Calculated properties

| compound | space group | case | method | remark | result | observed |
|---|---|---|---|---|---|---|
| 4H-silicon carbide | P6<sub>3</sub>mc, hexagonal | nearest-neighbor S<sub>C</sub>–P<sub>C</sub> pair | r²SCAN | - | transition level above valence band (+3/+2) 1.67 eV; transition level above valence band (+2/+1) 1.98 eV; transition level above valence band (+1/0) 2.57 eV | - |
| MgK<sub>6</sub>Br<sub>6</sub>Cl<sub>2</sub> | Fm-3m, cubic | - | r²SCAN | - | electronic permittivity by r2SCAN 2.37 | - |
| BaAgLiF<sub>6</sub> | P312, trigonal | - | r²SCAN | - | Curie Weiss temperature -4.6 K | - |
| bilayer with BiTeBr on top of SnSe<sub>2</sub> | - | - | HSE06 with r²SCAN's spin-orbit shift | - | theoretical lower sheet's gap 1.45 eV | - |
| Pt<sub>3</sub>EuBa<sub>4</sub>O<sub>12</sub> | C2/m, monoclinic | - | r²SCAN | - | nearest neighbours (Pt–O) 1.97 Å; nearest neighbours (Eu–O) 2.22 Å; nearest neighbours (Ba–O) 2.75 Å | - |
| YAuOTe | Cmme | - | r²SCAN | - | gap slope with pressure -21.7 meV/GPa; theoretical gap slope with log volume 1.79 eV; theoretical least direct gap slope with log volume 2.87 eV; hydrostatic bulk modulus 82.6 GPa | - |
| amorphous Si at 2.378 g/cm³ | - | - | r²SCAN+rVV10 | a learned potential made the glass | Cahill-Pohl minimum thermal conductivity at 300 K 1.1 W/(m K); Cahill-Pohl minimum thermal conductivity at high temperature 1.3 W/(m K); longitudinal speed of sound 8.12 km/s; transverse speed of sound 4.63 km/s | - |
| CoTaTe2 | P3m1 | at 600 K | r²SCAN+rVV10 | - | median free path (heat carriers) 45 nm; median speed (heat carriers) 2.2 km/s; median lifetime (heat carriers) 14 ps | - |
| NpAg<sub>2</sub>Br<sub>5</sub> | P1, triclinic | - | HSE | - | theoretical band gap 3.04 eV | - |
| HfGeTe | P4/nmm, tetragonal | - | r²SCAN+rVV10 | - | states at Fermi level with spin-orbit coupling 0.20 per eV per atom | - |
| Bi<sub>2</sub>O<sub>5</sub>Te | Aem2, orthorhombic | - | PBE0 | without LO-TO splitting | top optical phonon 793 cm⁻¹ | Bi2O5Te (Aem2): highest zone-centre phonon 762 cm⁻¹ (nanostructure, 20 nm, Raman) |
| CoMn<sub>4</sub>Ta<sub>5</sub> | P4/mmm, tetragonal | - | r²SCAN | - | shear modulus 120 GPa; Young's modulus 310 GPa; Poisson ratio 0.29; density 13.8 g/cm³; hydrostatic bulk modulus 246 GPa; universal anisotropy index 0.24 | - |
| PtAgF<sub>6</sub> | C2/c, monoclinic | - | r²SCAN | - | elastic constant (C46) 7.8 GPa | - |
| Ni<sub>4</sub>ZrP<sub>2</sub> | P4<sub>2</sub>/mnm, tetragonal | - | r²SCAN | - | density 7.65 g/cm³; energy above competing phases -19 meV/atom; cohesive energy 5.27 eV/atom; states at Fermi level 0.82 per eV per atom | - |
| GaZn<sub>2</sub>Rh<sub>4</sub>Mg | P4/mmm, tetragonal | - | r²SCAN | - | highest NQR line (Ga) 0.769 MHz | - |
| NpSrNa<sub>2</sub>Br<sub>8</sub> | P2/m, monoclinic | - | r²SCAN+rVV10 | - | energy above hull 59 meV/atom; cohesive energy 3.57 eV/atom; density 4.18 g/cm³; formation energy with spin-orbit coupling -1.836 eV/atom | - |
| monoclinic wolframite-type copper tungstate | - | - | GGA-PBEsol | not the ground state | lowest optical phonon at the zone centre (negative if imaginary) 101.0 cm⁻¹ | - |
| Co<sub>2</sub>SrRaO<sub>6</sub> | Amm2, orthorhombic | - | HSE | - | sizes of the largest moments within atomic spheres (Co) 0.98 μB | - |
| Sr2Pt4Al5 | Fmmm | - | r²SCAN | - | field gradient Vzz (Sr) -4.14 ×10²¹ V/m²; field gradient's asymmetry (Sr) 0.50; quadrupole coupling size (Sr) 30.5 MHz; highest NQR line (Sr) 4.98 MHz | - |
| Be2SnGeP4 | I-4 | holes | HSE06 with spin–orbit coupling | - | Seebeck coefficient at 600 K (doping 1e+18 per cm³) 574 μV/K; Seebeck coefficient at 600 K (doping 1e+19 per cm³) 379 μV/K; Seebeck coefficient at 600 K (doping 1e+20 per cm³) 202 μV/K; Seebeck coefficient at 600 K (doping 1e+21 per cm³) 77 μV/K | - |
| PbRbSbBr<sub>6</sub> | P312, trigonal | - | r²SCAN+rVV10 | - | nearest neighbours (Sb–Br) 2.82 Å; nearest neighbours (Pb–Br) 3.02 Å; nearest neighbours (Rb–Br) 3.37 Å | - |
| ZnBaOTe | P6<sub>3</sub>mc, hexagonal | - | r²SCAN+rVV10 | - | energy above hull 34 meV/atom; cohesive energy 4.17 eV/atom; density 5.65 g/cm³; formation energy with spin-orbit coupling -1.851 eV/atom | - |
| PtZnF<sub>6</sub> | R-3, rhombohedral | (11-26)-oriented surface, top layer 2 F (out of 3 F), then F (out of 3 F) and ZnPt | r²SCAN | - | filled surface states above valence top 0.98 eV; tensile surface stress averaged over directions 0.5 N/m | - |
| SrAu2P4 | Fddd | electrons | HSE06 with spin–orbit coupling | - | Seebeck coefficient at 900 K (doping 1e+18 per cm³) 61 μV/K; Seebeck coefficient at 900 K (doping 1e+19 per cm³) -116 μV/K; Seebeck coefficient at 900 K (doping 1e+20 per cm³) -267 μV/K; Seebeck coefficient at 900 K (doping 1e+21 per cm³) -104 μV/K | - |